First-principles data

formula	space group	case	method	remark	result	lab value
AgAcPH	P4/nmm	+2.4% shear strain between [100] and [001]	PBEsol	-	D(E) averaged from about 0.2 eV below to about 0.2 eV above EF 0.029 states/eV per atom; energy difference ΔE with respect to the unstrained lattice 2.008 meV per atom; shear stress τ 1.480 GPa	-
ScHfZr2	Pnma	(001) surface, 12.8 Å film	PBEsol	-	D(E) averaged from about 0.2 eV below to about 0.2 eV above EF 1.103 states/eV per atom	-
CN	P-6m2	-	MS-PBEl	-	D(E) averaged from about 0.2 eV below to about 0.2 eV above EF 0.167 states/eV per atom; ⟨vF⟩ 12.50 10⁵ m/s; total energy with respect to the Pnnm structure 3046 meV per atom	-
Pd2Au3Sn2	C2/m	(010) face, 8.7 Å film	vdW-DF3-opt2	doubtful	D(E) averaged from about 0.2 eV below to about 0.2 eV above EF 0.385 states/eV per atom	-
TaNbPt	Fmmm	-	LDA	-	D(E) averaged from about 0.2 eV below to about 0.2 eV above EF 0.871 states/eV per atom	-
manganese aluminium boride MAB phase	Cmmm	+2.4% biaxial strain in the (001) plane, other dimensions held	PBEsol	-	D(E) averaged from about 0.2 eV below to about 0.2 eV above EF 0.561 states/eV per atom; near-EF spin polarization 21.08 %; maximum spin magnetic moment on a single atom 0.478 Bohr magnetons; energy difference ΔE with respect to the unstrained lattice 17.83 meV per atom; mean biaxial stress (tension positive) 12.58 GPa	unstrained Mn2AlB2 (Cmmm): ordered moment 0.71 μB (for Mn, at 1.6 K, by neutron diffraction)
Ru2Al7	P-31m	-	r2SCAN	doubtful	D(E) averaged from about 0.2 eV below to about 0.2 eV above EF 0.515 states/eV per atom	-
ScSn2	Cmcm	-	optB86b-vdW	-	D(E) averaged from about 0.2 eV below to about 0.2 eV above EF 0.479 states/eV per atom	-
NiTa2Se6	C2/m	two-dimensional crystal, 1 layer	rVV10	-	D(E) averaged from about 0.2 eV below to about 0.2 eV above EF 0.201 states/eV per atom	-
Sn2O	P-3m1	-	HSE06	-	D(E) averaged from about 0.2 eV below to about 0.2 eV above EF 0.365 states/eV per atom; ⟨vF⟩ 10.45 10⁵ m/s	-
HfRh5	Cmmm	-1% biaxial strain in the (001) plane	r2SCAN	-	D(E) averaged from about 0.2 eV below to about 0.2 eV above EF 1.070 states/eV per atom; energy difference ΔE with respect to the unstrained lattice 3.433 meV per atom; mean biaxial stress (tension positive) -3.891 GPa	-
CuIn2	Fm-3m	-	HISS	-	D(E) averaged from about 0.2 eV below to about 0.2 eV above EF 0.277 states/eV per atom; ⟨vF⟩ 15.70 10⁵ m/s	-
MnFe4	C2/m	+2.4% biaxial strain in the (001) plane	PBEsol	-	D(E) averaged from about 0.2 eV below to about 0.2 eV above EF 0.917 states/eV per atom; near-EF spin polarization 41.08 %; maximum spin magnetic moment on a single atom 2.254 Bohr magnetons; energy difference ΔE with respect to the unstrained lattice 16.45 meV per atom; mean biaxial stress (tension positive) 10.04 GPa	-
Sc4CS3	Cmmm	-	r2SCAN+rVV10	-	D(E) averaged from about 0.2 eV below to about 0.2 eV above EF 0.306 states/eV per atom	-
PbAg2AlSe4	I222	-	HSE06	-	D(E) averaged from about 0.2 eV below to about 0.2 eV above EF 0.230 states/eV per atom	-
MnCo3	Pm-3m	-	r2SCAN	-	D(E) averaged from about 0.2 eV below to about 0.2 eV above EF 0.752 states/eV per atom; ⟨vF⟩ 3.466 10⁵ m/s; near-EF spin polarization -59.35 %; maximum spin magnetic moment on a single atom 3.548 Bohr magnetons	Co0.75Mn0.25 (alloy, Fm-3m): ordered moment 0.6 μB (for Co, average moment)